r2SCAN meta-GGA gives a neutral Al-on-Li antisite defect (Al$_{\mathrm{Li}}$) (next to 8 Al, 2 Li and 2 Mg) in Al$_4$Li$_3$Mg [P$\bar{4}$m2] (vs. pure elements, 32 atoms/cell) a formation energy of 0.99 eV.

r2SCAN meta-GGA predicts that Al$_2$LaMg$_2$ [I4/mmm] has a lanthanum electric field gradient (V$_{zz}$) of 7.77 ×10²¹ V/m², an asymmetry parameter of the electric field gradient at La of 0.00, a size of the La NMR quadrupolar coupling C$_Q$ of 38.7 MHz, a maximum lanthanum nuclear quadrupole resonance (NQR) frequency of 8.29 MHz, a magnesium electric field gradient (V$_{zz}$) of -0.80 ×10²¹ V/m² and an asymmetry parameter of the electric field gradient at Mg of 0.00.

r2SCAN + spin-orbit coupling predicts that AgAlTi [Imma] has a μ$_{orb}$ of Ag (spins ∥ a) of 0.005 μB and a m$_{orb}$(Ag) for M ∥ b of 0.003 μB.

r2SCAN meta-GGA gives F$_6$LaRb$_2$ [P$\bar{6}$2m] an average partial charge on rubidium by Bader partitioning of 0.91 e, an average partial charge on lanthanum by Bader partitioning of 2.37 e and an average partial charge on fluorine by Bader partitioning of -0.70 e.

r2SCAN+U gives LiNbO3-type MnO$_3$Ti (at a temperature of 300 K) a median MFP of heat-carrying phonons of 39 nm, a median group velocity of heat-carrying phonons of 3.9 km s⁻¹ and a median heat-carrier lifetime of 7.8 ps.

r2SCAN+rVV10 predicts that the RbBr(100)/HfS$_2$(0001) interface has a work of separation W$_{sep}$ of 0.210 J m⁻², a minimum atom–atom distance between film and substrate of 3.47 Å and an interfacial dipole shift of -0.199 eV.

r2SCAN with HSE06 band edges gives SnZr on amorphous SiO2 (remark: a learned potential made the glass; doubtful) a hole injection barrier of 5.022 eV.

PET-OMat-S (machine-learned potential) predicts that CsGeI3 [R3m] has a formation enthalpy of -0.97 eV/atom.

r2SCAN meta-GGA predicts that Cu$_2$Mg$_4$Y [P4$_2$/mnm] has an ε$_2$^inter(0.5 eV) of 95, an ε$_2$^inter(0.75 eV) of 56, an ε$_2$^inter(1 eV) of 40, an ε$_2$^inter(1.25 eV) of 29, an ε$_2$^inter(1.5 eV) of 24 and an ε$_2$^inter(2 eV) of 12.

r2SCAN with HSE06 band edges predicts that S on N's site in γ-Ge3N4 [Fd-3m] (remark: further charges may be stable) has a ZPL for capture of a valence-band hole (initial charge state -1) of 2.91 eV, a Franck-Condon shift d$_{FC}$ for capture of a hole by a center of charge -1 of 0.76 eV, a mean energy of the phonons coupled to hole capture by a centre of charge -1 of 63 meV, a lower-bound estimate of the Huang–Rhys parameter S for hole trapping in charge state -1 of 11.9, a classical NMP hole-capture barrier (initial charge state -1) of 1.54 eV and a peak photon energy emitted if hole capture by the -1 charge state is radiative of 2.16 eV.

r2SCAN and HSE06 gives BaO$_8$P$_2$Y [C2/m] a high-frequency dielectric constant of 3.52, an ionic contribution to the dielectric constant of 6.53, a RI of 1.88, a birefringence magnitude of 0.734, a normal-incidence reflectivity from ε$_∞$ of 0.093 and an electronic polarisability of 20.8 Å³ per formula unit.

r2SCAN meta-GGA gives Ba$_2$MnO$_6$U [Fm$\bar{3}$m] (remark: doubtful: the cell is unstable against strain in DFT) a bulk modulus B$_0$ of 117 GPa.

r2SCAN meta-GGA gives MoNV [P31m] (in the TiMoN lattice) (remark: doubtful) a ρ$_{ph}$(300 K) in the ab plane of 111.8 uOhm cm, a phonon-limited electrical resistivity ρ$_c$ at 300 K of 78.38 uOhm cm, an electron-phonon interaction constant lambda of 1.052 and an electronic mean free path ℓ at 300 K of 1.351 nm.

r2SCAN meta-GGA predicts that YScGaN3 [Imm2] (at 5 GPa) has a calculated energy gap of 1.33 eV.

r2SCAN+rVV10 predicts that RbSe3S [P-1] has an energy above the hull (EAH) of 77 meV atom⁻¹, a cohesive energy (E$_{coh}$) of 2.83 eV/atom and a density ρ of 3.73 g/cc.

r2SCAN with HSE06 band edges gives F on O's site in Ba3Si2B6O16 [P-1] (site 2i at 0.2 0.32 0.99) a charge-state transition level (+/-) referenced to the VBM of 4.72 eV and a charge-state transition level (+/-) under the CBM of 2.65 eV.

r2SCAN meta-GGA predicts that tetragonal GdCo₂Ge₂ [I4/mmm] has a size of the Co NMR quadrupolar coupling C$_Q$ of 38.2 MHz, a maximum cobalt nuclear quadrupole resonance (NQR) frequency of 8.18 MHz, a germanium electric field gradient (V$_{zz}$) of 7.51 ×10²¹ V/m², an asymmetry parameter of the electric field gradient at Ge of 0.00, a size of the Ge NMR quadrupolar coupling C$_Q$ of 35.6 MHz and a maximum germanium nuclear quadrupole resonance (NQR) frequency of 5.93 MHz.

HSE06 hybrid DFT predicts that CdCu$_2$Ga$_2$S$_6$Zn [P1] (biaxially strained by +2.4% in the (001) plane) (remark: doubtful: two programs disagree under PBEsol) has a strain energy per atom of 10.29 meV atom⁻¹.

r2SCAN meta-GGA predicts that CuSe$_3$SrTm [Cmcm] has an electron density-of-states effective mass of 0.66 m0, a conduction-band effective DOS at 300 K of 1.3e+19 cm⁻³, a ΔE to next CB of 0.40 eV, a hole effective mass m$_p$* of 0.80 m0, a hole DOS mass m$_{dh}$ of 0.97 m0 and a valence-band effective DOS at 300 K of 2.4e+19 cm⁻³.

r2SCAN meta-GGA gives Be$_{15}$Hf$_2$Ni$_2$ [R$\bar{3}$m] a formation enthalpy of -0.30 eV/atom.

r2SCAN meta-GGA predicts that CaIn$_4$Mg$_6$ [P$\bar{6}$m2] has a Ca 3d projected DOS at the Fermi level (states/eV per Ca atom) of 0.25, an In 5s projected DOS at the Fermi level (states/eV per In atom) of 0.054 and an In 5p projected DOS at the Fermi level (states/eV per In atom) of 0.58.

r2SCAN meta-GGA gives ScSi on InAlAs2(110) a specific interfacial energy of 0.30 J m⁻².

In the lab, C3H6BrLiN2 (P21/c) shows a volume of 12.48 Å³/atom (200 K, diffraction). r2SCAN+rVV10 gives C$_3$H$_6$BrLiN$_2$ [P2$_1$/c] a cell volume per atom of 11.6 Å3/atom.

r2SCAN+rVV10 gives La3YBi5 [P63/mcm] a lightness (L*) of 76, an a* (CIELAB colour) of -2, a yellowness (b*) of 3 and a CIELAB chroma C* of 4.

Experiment gives Ru (P63/mmc) a bulk modulus of 327.1 GPa. DFT (PBE) gives Ru a bulk modulus B$_0$ of 314 GPa.

r2SCAN+U predicts that double perovskite MnNiO$_6$Sc$_2$ has a saturation magnetisation μ_0M_s of 0.59 T.

r2SCAN meta-GGA predicts that Mo$_4$Ta$_5$Zn [P4/mmm] has an ε$_2$^inter(3 eV) of 20 and an ε$_2$^inter(5 eV) of 16.

PBEsol+DMFT predicts that the (010) surface of MnZnF4 [P21/c] (4.8 Å film) (remark: not the ground state) has a maximum long-time d-shell magnetic moment in the paramagnetic phase of 4.920 μB and a maximum instantaneous local moment of a d shell of 4.928 μB.

r2SCAN+rVV10, against HSE06's band edges predicts that Sb on Te's site in Li4CdTe3 [C2221] has a defect donor level below the conduction band edge of 2.05 eV, an acceptor ionization energy of 1.14 eV, a trap depth of the deepest defect level, relative to the nearest band edge of 1.14 eV, an acceptor PL peak energy of 1.19 eV and a classical carrier capture barrier ΔE$_b$ of 0.87 eV.

In the lab, NbO4Sb (Pna21) shows a band gap of 3.12 eV (powder). r2SCANh gives NbO$_4$Sb [Pc] a calculated energy gap of 2.73 eV.

r2SCAN+rVV10 gives the Pd$_7$Se$_4$(010)/TiPtGe(110) interface (remark: this method failed a lab check: work of separation) a work of separation W$_{sep}$ of 2.73 J m⁻².

r2SCAN meta-GGA predicts that CdLi$_2$Sb [Fm$\bar{3}$m] has a Re ε$_r$ at 633 nm wavelength of 12 and an imaginary relative permittivity (2nk) at 633 nm of 16.